First-principles data

Q: What does r²SCAN+rVV10, harmonic, at constant volume give for PdPtI4 in R-3?
A: The molar heat capacity at constant volume at 298 K (harmonic, r²SCAN) is 145.8 J/(mol K).

Q: What does PBEsol give for pyrite-type ruthenium diselenide (RuSe2) (at 1.5 GPa)?
A: The lowest Γ-point phonon frequency excluding acoustic modes (imaginary reported as negative) is 135.9 1/cm, the mean coefficient of linear thermal expansion at T = 300 K is 6.575 ×10⁻⁶ K⁻¹, the Grüneisen γ(300 K) is 1.509, the Cp (300 K) is 68.88 J/(mol K) and the third-law entropy at 298.15 K is 79.41 J/(mol K).
In experiments on RuSe2 (Pa-3) at ambient pressure, the linear thermal expansion coefficient is 8.87 10⁻⁶/K (powder, 298 K, X-ray diffraction), the heat capacity is 69.96 J/(mol K) (powder, 298.15 K, adiabatic calorimetry) and the standard entropy is 80.61 J/(mol K) (powder, 298.15 K, adiabatic calorimetry).